crystal; symmetry; system; functional; remark; result; lab value
CoHoO3; Pnma; -; vdW-DF2; -; "a-axis length 5.613 Å; b lattice parameter 7.524 Å; cell parameter along the c axis 5.247 Å"; a = 5.416, b = 7.375, c = 5.144 Å (diffraction, on the paper's own axes)
Au6MgBa2Si; R-3m; -; r2SCAN; -; DOS(EF) (with SOC) 0.38 per eV per atom; -
AgB4O6F; C2; electron transport; r²SCAN with spin–orbit coupling; -; "thermoelectric power (TEP) at 300 K with doping of 1e+18 per cubic centimetre -446 uV/K; thermoelectric power (TEP) at 300 K with doping of 1e+19 per cubic centimetre -252 uV/K; thermoelectric power (TEP) at 300 K with doping of 1e+20 per cubic centimetre -91 uV/K; thermoelectric power (TEP) at 300 K with doping of 1e+21 per cubic centimetre -22 uV/K"; -
Cu3InCr8S16; R3m; -; r2SCAN; -; atomic volume 17.7 Å³/atom; -
Co3Ru; R-3m; -; PBEsol; -; lowest Γ-point phonon frequency excluding acoustic modes (imaginary reported as negative) 108.5 cm⁻¹; -
SnPb2S3; Immm; +1.5% biaxial strain in the (010) plane; PET-MAD-S 1.6 (machine-learned potential); -; atomic volume 26.8 Å³/atom; -
AlPt2Pd8; C2/m; -; r2SCAN; -; "EFG Vzz (Al) -0.29 ×10²¹ V/m²; η of the EFG at Al 0.03; absolute value of the nuclear quadrupole coupling constant of aluminum 1.02 MHz; highest ν_NQR(Al) 0.306 MHz"; -
HgAu2F8; P4/mcc; at 300 K; r2SCAN; -; "50% thermal conductivity accumulation frequency 27 cm⁻¹; 90% thermal conductivity accumulation frequency 101 cm⁻¹"; -
rutile-type NiF2; -; -; r²SCAN+U; -; "F_vib including zero-point energy at 50 K 54 meV/atom; F_vib including zero-point energy at 100 K 53 meV/atom; F_vib including zero-point energy at 200 K 43 meV/atom; F_vib including zero-point energy at 298 K 25 meV/atom; F_vib including zero-point energy at 600 K -69 meV/atom; F_vib including zero-point energy at 1000 K -251 meV/atom"; -
Rb2TlNpF8; I-4m2; -; r2SCAN; -; "ΔE_hull 33 meV/atom; E_coh 4.44 eV/atom; volumetric mass density 5.56 g/cm^3; formation energy with SOC -3.192 eV/atom"; -
WMnSiS6; P-1; -; r²SCAN+rVV10; the magnetic order is undecided; "largest atomic magnetic moment 2.81 Bohr magnetons; magnetization 0.00 T"; -
VLi3O4; P-43m; -; PBEsol; -; "lowest Γ-point phonon frequency excluding acoustic modes (imaginary reported as negative) 242.9 cm⁻¹; κl,avg (300 K) 18.05 W/(m K); isotopically pure lattice thermal conductivity κ_pure at 300 K, averaged over x, y and z 18.30 W/(m K)"; -
cubic Ni(111)/orthorhombic RuP2(010) stack; -; -; r²SCAN+rVV10; -; "minimum atom–atom distance between film and substrate 2.05 Å; interface dipole barrier -0.39 eV"; -
P-3m1 Ag2BaS2(0001) on Pm-3m K3OI(100); -; -; r²SCAN+rVV10; -; "ideal work of separation (W_sep) 1.02 J/m2; minimum atom–atom distance between film and substrate 2.13 Å; interface dipole barrier 1.95 eV"; -
ZrNF; P21/c; -; r2SCAN; -; compression modulus 162 GPa; -
HgIn4P4Te; R3m; -; LDA; -; formation energy per atom -0.18 eV/atom; -
AlScSr2O5; Ima2; -; r2SCAN; -; frequency of the highest polar LO mode 874 cm⁻¹; -
Sn3Ge8Si; P3m1; -; r2SCAN; -; formation energy per atom 0.08 eV/atom; -
LiPdCl4; P-1; -; r²SCAN+rVV10; -; "first-neighbor distance r(Pd–Cl) 2.33 Å; first-neighbor distance r(Li–Cl) 2.50 Å"; -
Al5N2PAs2; Imm2; -; AM05; -; computed band-gap energy 0.00 eV; -
B3P2Sb; P3m1; -; PBEsol; -; atomic volume 13.6 Å³/atom; -
IrCo; P-6m2; -; r2SCAN; -; "modulus of elasticity in shear 147 GPa; Young's modulus E 376 GPa"; -
Bi2HgF8; C2/m; -; WC; "doubtful: it relaxed to a cell whose proportions differ from the given one's by over 8%; without LO-TO splitting"; highest optical phonon frequency at Γ 488 cm⁻¹; -
SnMg14Sb; P-6m2; -; r2SCAN; -; "Bader partial charge averaged over Sn sites -3.15 e; Bader partial charge averaged over Sb sites -2.74 e"; -